Calculated properties

Formula & Space group & System & Theory & Remark & Result & measured \\
\hline
RuPtAl2 & Fm-3m & - & r2SCAN & - & compression modulus 222 GPa & - \\
monoclinic Ba2GaGeAs & P21/m & - & r2SCAN+rVV10 & - & interband imaginary permittivity ε″ at 3 eV 9.5; interband imaginary permittivity ε″ at 5 eV 6.5 & - \\
hexagonal CoV3S6 & P6322 & - & r2SCAN & - & theoretical band gap Eg 0.00 eV & - \\
CaTi2Ir3 & P4/mmm & - & r2SCAN & - & real permittivity ε′ at 633 nm 3.7; imaginary permittivity ε″ at 633 nm 26 & - \\
chalcopyrite silver gallium telluride & - & negative charge carriers (e⁻) & HSE06+SOC & - & largest ratio of power factor to scattering time at 300 K 1.2 ×10¹⁰ W/(m K² s); largest ratio of power factor to scattering time at 600 K 7.3 ×10¹⁰ W/(m K² s); largest ratio of power factor to scattering time at 900 K 21 ×10¹⁰ W/(m K² s) & - \\
monoclinic PbTi2O6 & C2/m & - & HSE06 & - & theoretical band gap Eg 2.27 eV & - \\
monoclinic KCuTe3 & P21/m & - & r2SCAN+rVV10 & - & theoretical band gap Eg 0.00 eV & - \\
orthorhombic AgMnVO4 & Pnma & - & r2SCAN+U & - & elastic stiffness constant C11 157 GPa; elastic stiffness constant C12 69.3 GPa; elastic stiffness constant C13 83.9 GPa; elastic stiffness constant C22 148 GPa; elastic stiffness constant C23 79.6 GPa; elastic stiffness constant C33 167 GPa & - \\
monoclinic IGZO (InGaZnO4) & P2/m & W-for-In substitution, alloy with ordered site occupancy & HSE06 & - & (+2/+1) level relative to the valence band maximum 2.59 eV; (+2/+1) level's depth below the conduction band minimum 0.39 eV & - \\
monoclinic Ba4IrAg & C2/c & - & r2SCAN & - & partial DOS of Ba 5d states at EF per eV and Ba atom 0.40; partial DOS of Ir 5d states at EF per eV and Ir atom 0.091; partial DOS of Ag 4d states at EF per eV and Ag atom 0.012 & - \\
monoclinic Ba2Bi2O5 & P21/c & Ba antisite on the Bi site & r2SCAN with HSE06 band edges & further charges may be stable & (+1/-1) level relative to the valence band maximum 0.68 eV; (+1/-1) level's depth below the conduction band minimum 2.26 eV & - \\
tetragonal La2Zr2O5Se2 & I4/mmm & at a temperature of 600 K & r2SCAN & - & κL,a 4.3 W/m·K; κ_lat (b axis) 4.3 W/m·K; lattice thermal conductivity κl in the c direction 1.6 W/m·K & - \\
orthorhombic ZnInON & Pmc21 & at a temperature of 300 K & r2SCAN & - & cubic anharmonicity of the forces at classical thermal amplitudes as a percentage of the harmonic term 19; Γ_4ph as a percentage of Γ_total for heat-carrying phonons 9; coherences' conductivity κC as a percentage of total lattice thermal conductivity 1 & - \\
cubic Ba2ScRuO6 & Fm-3m & - & HSE06 & not the ground state & maximum spin magnetic moment on a single atom 2.113 μB & ordered moment = 2.04 μB (for Ru, 3 K, neutron powder diffraction) \\
trigonal CoCuSb2 & P-3m1 & - & r2SCAN & - & bulk resistivity times mean free path along the axis where the product is largest 15.7 ×10⁻¹⁶ Ω m²; degree of spin polarization of the current 13 % & - \\
tetragonal SrPdSnSi2 & I4mm & - & r2SCAN & - & reflectivity (450 nm) 54 %; reflectivity (550 nm) 49 %; reflectivity (633 nm) 50 %; reflectivity (650 nm) 50 % & - \\